Sr<sub>2</sub>SbH in P4/nmm by r2SCAN+rVV10 -> m<sub>e</sub>* (∥ ab) 0.62 m_e, electron effective mass m<sub>e</sub>* along the c direction 0.42 m_e
ErCuO2 in R-3m by r2SCANh -> static dielectric constant 9.7
TaSc<sub>3</sub>N<sub>4</sub> in Cmmm by DFT (r2SCAN) -> L* value 73, CIELAB a* (+ red, − green) 25, colour coordinate b* 55, C* value in CIELAB color space 61
ScKS<sub>4</sub> in P4/nbm by DFT (r2SCAN) -> mean K Bader volume 21.0 Å³, mean Sc Bader volume 10.3 Å³, mean S Bader volume 24.3 Å³
PtNiCaGe<sub>2</sub> in I-4m2 by DFT (r2SCAN) -> 400–700 nm absorption cross section per volume of a sphere in water in the small-particle limit 22 μm²/μm³, 700–1350 nm absorption cross section per volume of a sphere in water in the small-particle limit 7.8 μm²/μm³
AlCu<sub>5</sub> in Amm2 by DFT (r2SCAN) -> spectral reflectance R(λ) at 450 nm 62 %, spectral reflectance R(λ) at 550 nm 69 %, spectral reflectance R(λ) at 633 nm 77 %, spectral reflectance R(λ) at 650 nm 79 %
Ti<sub>3</sub>Bi<sub>4</sub>O<sub>12</sub> in Aea2 by DFT (r2SCAN) -> density-of-states mass of conduction electrons 2.7 m_e, effective density of states for electrons at T = 300 K 1.1e+20 per cm³, energy separation between the two lowest conduction bands 0.00 eV, hole effective mass 5.2 m_e, hole DOS mass m<sub>dh</sub> 11 m_e, N<sub>v</sub> at 300 K 9.5e+20 per cm³
matlockite-type CaHBr by r2SCAN+rVV10 -> bulk modulus K 30 GPa
C5H10 in P21/c by r2SCAN+rVV10 -> volume 7.2 Å³ per atom
Hf3Pd3Al2 in Cmcm, (112) surface by DFT (r2SCAN) -> work function 4.18 eV
GaLuF<sub>6</sub> in Fm-3m by DFT (r2SCAN) -> density-of-states mass of conduction electrons 0.56 m_e, effective density of states for electrons at T = 300 K 1.1e+19 per cm³, energy separation between the two lowest conduction bands 2.50 eV, hole effective mass 7.9 m_e, hole DOS mass m<sub>dh</sub> 32 m_e, N<sub>v</sub> at 300 K 4.6e+21 per cm³
MnInScSe<sub>3</sub> in Cmcm, Pb substituting for In, 1 out of 6 by DFT (PBEsol) (remark: not the ground state) -> a-axis length 3.873 Å, lattice parameter b 13.47 Å, lattice parameter c 10.34 Å, average nearest-neighbor distance at the 10-coordinate dopant site 3.246 Å, lattice volume change on a per-atom basis 0.326 %
amorphous Ta2O5, Si on O's site, mean over sites by hybrid DFT (HSE06) (remark: this method missed its lab check; a learned potential made the glass; only 2 of 6 sites gave a value) -> unrelaxed charge transition level from E<sub>VBM</sub>, +1 → 0 in the +1 geometry 4.45 eV, E<sub>c</sub> − E<sub>vert</sub>(+1→0) 0.52 eV
Ir<sub>5</sub>TiMg<sub>2</sub>B<sub>2</sub> in P4/mbm by DFT (r2SCAN) (remark: metallic, and in good metals electrons carry most of the heat) -> B/G ratio 2.00, longitudinal wave speed c<sub>L</sub> 5.40 km/s, transverse elastic wave velocity v<sub>t</sub> 2.96 km/s, average sound velocity 3.30 km/s, T<sub>Debye</sub> 416 K, κ<sub>ph</sub>,min 1.1 W m-1 K-1
Ga<sub>3</sub>P<sub>2</sub>Sb in Cm by PET-OMAD-S (machine-learned potential) -> enthalpy of formation -0.25 eV per atom
PrZn2Al2 in I4/mmm by DFT (r2SCAN) -> zz component of the Zn electric-field-gradient tensor in its principal axis system 0.05 ×10²¹ V/m², (V<sub>xx</sub> − V<sub>yy</sub>)/V<sub>zz</sub> at the Zn site 0.00, absolute value of the nuclear quadrupole coupling constant of zinc 0.140 MHz, highest zero-field quadrupole resonance frequency of the Zn nuclei 0.042 MHz, zz component of the Al electric-field-gradient tensor in its principal axis system -1.68 ×10²¹ V/m², (V<sub>xx</sub> − V<sub>yy</sub>)/V<sub>zz</sub> at the Al site 0.00
Mo4Ga3Al17 in C2 by DFT (PBEsol) -> net spin moment 0.00 μ_B/atom
Cu5Zn4Ga in P4/mmm by r2SCAN+SOC -> electronic density of states near the Fermi level (within about 0.2 eV) 0.224 states/eV per atom
MoFeMg<sub>2</sub>O<sub>6</sub> in P1 by hybrid DFT (HSE06) -> calculated min. direct gap 1.42 eV
InCoSr<sub>3</sub>O<sub>6</sub> in R-3c by GW (G₀W₀@r2SCAN) -> calculated min. direct gap 3.51 eV, quasi-particle pole strength at the valence band top 0.70, calculated band gap with SOC 3.44 eV, calculated minimum vertical band gap in the presence of SOC 3.47 eV
hexagonal Ge<sub>2</sub>Sb<sub>2</sub>Te<sub>5</sub> in P-3m1 by HSE06 + spin-orbit coupling -> undoped electrical conductivity over relaxation time along the a axis at 300 K 0.0078 ×10¹⁸ per Ω m s, undoped electrical conductivity over relaxation time along the a axis at 600 K 0.31 ×10¹⁸ per Ω m s, undoped electrical conductivity over relaxation time along the c axis at 300 K 0.00064 ×10¹⁸ per Ω m s
In<sub>5</sub>PtCa in P4/mmm by DFT-LDA -> electronic density of states near the Fermi level (within about 0.2 eV) 0.334 states/eV per atom
LiAlSe2 in I-42d by r2SCAN+rVV10 -> bulk modulus K 42 GPa
InN, under +4.5% shear between [1-100] and [0001] by PET-OMAD-S (machine-learned potential) (remark: without LO-TO splitting) -> top zone-centre optical mode 553 cm⁻¹; vs lab value: InN (F-43m): highest zone-centre phonon 457 cm⁻¹ (film, Raman scattering)